DFT results

LDA+U gives SrBiFeSnO6 (R3) (on the lattice of SrBiFeTiO6) a largest on-site spin moment of 4.083 Bohr magnetons.

r2SCAN meta-GGA predicts that rhombohedral Fe3MnZr2(01-15) (R-3m) has an E_vac − EF of 3.85 eV.

r2SCAN+rVV10 gives SrTeS2 (C2/c) an E_hull of 67 meV per atom, a crystal binding energy relative to isolated atoms of 3.85 eV/atom, a density ρ of 4.13 g/cm^3 and a formation energy per atom including spin-orbit coupling of -1.201 eV/atom.

r2SCAN+rVV10 gives NiAl (110)/AlN (10−10) (wurtzite type) (remark: this method failed its lab check) a reversible work per unit area to separate the interface into two free surfaces of 2.22 J/m2, a Wad (capped at 2γ_metal) of 2.22 J/m2 and a contact angle θ of 84 degrees.

r2SCAN meta-GGA gives monoclinic Mn10LaSi2 (C2) a logarithmic volume derivative of the magnetic moment of 1.03 and a bulk modulus (K) of 65.5 GPa.

r2SCAN meta-GGA gives hexagonal CsPbCO3H (P-6m2) a volume per atom of 17.9 A^3/atom.

r2SCAN meta-GGA predicts that orthorhombic PdY4S3 (Cmmm) has an intraband plasma frequency of 3.07 eV, an rms band velocity at the Fermi level of 4.35 ×10⁵ m/s, an interconnect figure of merit ρλ of 23.9 ×10⁻¹⁶ Ω m², an ωp,min of 2.83 eV, a maximum plasma energy ħω_p of 3.48 eV and a ρ0λ along the best axis of 19.6 ×10⁻¹⁶ Ω m².

r2SCAN meta-GGA gives rhombohedral Al3AgTi2 (R-3m) a calculated band gap of 0.00 eV.

r2SCAN+D3(BJ) gives Ba4Hf3Se10 (I4/mmm) a me* of 0.23 m_0.

r2SCAN+U gives triclinic W2FeYO8 (P-1) a 1D u_rms(Y) at 0 K of 0.036 Å, a 1D u_rms(Fe) at 0 K of 0.048 Å, a 1D u_rms(W) at 0 K of 0.028 Å and a 1D u_rms(O) at 0 K of 0.056 Å.

r2SCAN with HSE06 band edges gives Br vacancy in LiSr2(CN2)Br3 (Fd-3m) a full width at half maximum of the emission band at 300 K for hole capture at charge 0 of 0.56 eV.

r2SCAN with the coupling to phonons predicts that monoclinic Ti5O (C2/m) (spin-orbit: if heavy) has a γ (r2SCAN, with SOC correction if any) of 12.01 mJ/(mol K²).

r2SCAN+rVV10 gives monoclinic AuBa2P (P2_1/m) a magnetic moment of 0.00 Bohr magnetons per atom.

r2SCAN with HSE06 band edges gives Pt7Cu on 4H-SiC(000-1) (remark: this method failed its lab check) an electron Schottky barrier of 1.17 eV and a hole Schottky barrier of 1.96 eV.

r2SCAN+rVV10 gives a-GeAsTe (atomic ratio Ge:As:Te = 33:25:42) (remark: a learned potential made the glass) a density ρ of 5.284 g/cm^3, a Young's modulus of 27.347 GPa, an average coordination number Z of 2.947, an average bond length of 2.607 Å and a ΔEf of 0.078 eV/atom.

r2SCAN meta-GGA gives rhombohedral BiCa2SbO6 (R3) (absolute temperature 600 K) a frequency ω at which the normalized cumulative κL reaches 50% of 52 cm^-1 and a frequency ω at which the normalized cumulative κL reaches 90% of 212 cm^-1.

r2SCAN meta-GGA predicts that AlSiP (R3m) has a shear modulus of 55.3 GPa, a Young's modulus of 138 GPa, a Poisson ratio (ν) of 0.25, a density ρ of 2.32 g/cm^3, a bulk modulus (K) of 90.6 GPa and an A^U of 0.21.

r2SCAN+U gives NaLiTi2O4 (P1) an electron effective mass for density of states calculations of 1.7 m_0, a conduction band effective density of states Nc at 300 K of 5.5e+19 cm^-3, an energy separation to the next conduction band of the same spin of 0.60 eV, an effective mass (holes) of 10 m_0, a density of states effective mass of holes of 9.3 m_0 and a VB effective density of states at 300 K of 7.1e+20 cm^-3.

LDA (VWN) gives hexagonal Ir3Fe (P6_3/mmc) (cell parameters taken from WIr3) an electronic density of states near the Fermi level (within about 0.2 eV) of 1.310 states/eV per atom, a spin polarization around the Fermi energy of 48.42 % and a largest on-site spin moment of 2.512 Bohr magnetons.

HSE06 hybrid DFT predicts that monoclinic Tl2Cs2TeSe2 (C2/m) has a calculated minimum direct band gap of 0.95 eV, a calculated band gap with SOC of 0.68 eV and a calculated min. direct gap (incl. SOC) of 0.88 eV.

MACE-MPA-0 (machine-learned potential) predicts that hexagonal NiBaO3 (P6_3mc) has a volume per atom of 13.7 A^3/atom. Experiment gives NiBaO3 (P63mc) a volume of 13.20 Å³/atom (diffraction).

r2SCAN meta-GGA gives monoclinic Al2Ag2STeSe2 (C2) (under biaxial strain of +0.5% in the (001) plane) a lowest optical-branch frequency at the BZ center (negative for an imaginary mode) of 29.31 cm^-1, an orientationally averaged electronic relative permittivity εr,∞ of 6.289 and a direction-averaged n(0) of 2.508.

r2SCAN meta-GGA gives rhombohedral In3O3N (R-3m) (absolute temperature 300 K) a median mean free path (MFP) of heat-conducting phonons of 220 nm, a v_median of heat-carrying phonons of 2.9 km s⁻¹ and a median phonon lifetime (heat-carrying modes) of 65 ps.

r2SCAN+rVV10 with HSE06 band edges gives Ba2ZrO4 (001) grown on TiCoSb (100) a valence band offset of Ba2ZrO4 with respect to TiCoSb of -2.05 eV and a conduction band offset of Ba2ZrO4 with respect to TiCoSb of 1.16 eV.

a learned potential predicts that HgZn2Se3 (Imm2) (pair: Hg Zn) has a ML-potential energy change for the most favourable interchange of two atoms (ML-relaxed cells, not DFT-relaxed) of 0.07 eV and a MLIP energy of the most stable alternative ordering relative to the crystal (smallest cells, or any cell if clearly below the crystal, relaxed with the MLIP but not DFT) of 6 meV per atom.

r2SCAN meta-GGA predicts that Gd3MgPdCd2Ga2 (Amm2) has an electron occupation of the 4d subshell per cadmium atom of 9.9, a centre of gravity of the occupied Cd 4d states with respect to the Fermi energy of -8.92 eV, an electron occupation of the 4s subshell per gallium atom of 1.3, a centre of gravity of the occupied Ga 4s states with respect to the Fermi energy of -6.03 eV, an electron occupation of the 4p subshell per gallium atom of 2.8 and a centre of gravity of the occupied Ga 4p states with respect to the Fermi energy of -1.57 eV.

DFT-LDA gives monoclinic Au2Ca2AsP (Cm) a volume per atom of 20.8 A^3/atom.

r2SCAN meta-GGA predicts that CaMgIrSn (Cmc21) has a width of the energy range where the principal components of Re ε differ in sign of 0.00 eV and a ⟨ε2^inter⟩ (800–2500 nm) of 31.

r2SCAN+rVV10 gives P-62m TaN(11-20) on Fm-3m TbAs(100) a d_min (film–substrate) of 2.53 Å.

r2SCAN meta-GGA predicts that tetragonal PuRb2O5 (P4/mmm) has a first-neighbor distance r(Pu–O) of 1.86 Å and a first-neighbor distance r(Rb–O) of 3.10 Å.

r2SCAN meta-GGA predicts that Sc3Sn (P63/mmc) has a scandium 3d density of states at the Fermi energy per eV per scandium atom of 0.55, a tin 5s density of states at the Fermi energy per eV per tin atom of 0.003 and a tin 5p density of states at the Fermi energy per eV per tin atom of 0.11.

r2SCAN meta-GGA predicts that HfGeSi2O8 (P3) (+1.6% biaxial strain in the (0001) plane) has a lattice parameter along the a axis of 5.364 Å, a c lattice constant of 9.208 Å, a density ρ of 3.150 g/cm^3, an average nearest-neighbor distance of 1.650 Å, a shortest Hf nearest-neighbour distance of 1.924 Å and a longest Hf–X distance (X = first-shell neighbor) of 1.934 Å.